Computed values

Crystal	Space group	Case	Method	Remark	Calculated energy band gap [eV]	experiment
monoclinic ordered Mg0.5Cd0.5S(010) surface	Cm	film 4.1 angstroms in thickness	HSE06 hybrid DFT	-	3.84	-
monoclinic RbGa3S5	P2_1/c	-	HSE06 hybrid DFT	-	3.78	-
tetragonal La16Ni8O33	I-4	-	HSE06 hybrid DFT	-	0.00	-
monoclinic Ca2MnSbO6	C2/m	shear strain of +2.4% between the [001] and [010] directions	r2SCAN meta-GGA	not the ground state	0.75	-
orthorhombic ordered Sc0.8Ga0.2N(010) surface	Immm	film 4.5 angstroms in thickness	DFT (PBEsol)	-	0.89	-
monoclinic AuIn5Te8	C2	-	HSE06 hybrid DFT	-	0.71	AuIn5Te8 (alloy, P-42c): band gap 0.77 eV (UV-vis absorption)
monoclinic RbScGeS3	P2_1/m	-	HSE06 hybrid DFT	-	1.78	-
orthorhombic SrSn3Ti4O12	Amm2	at 16 GPa	B1WC	-	1.81	-
orthorhombic SrAu2In2	Pnma	-	r2SCAN+rVV10	-	0.00	-
orthorhombic Co8InSiAl6	Fmmm	magnetic ordering: ferromagnetic	r2SCAN meta-GGA	-	0.00	-
In2Se3	Cm	-	HSE06 hybrid DFT	-	1.23	In2Se3 (α): band gap 1.35 eV
V2IrRh	Cmmm	+5.4% shear strain between [100] and [001]	HISS	-	0.00	-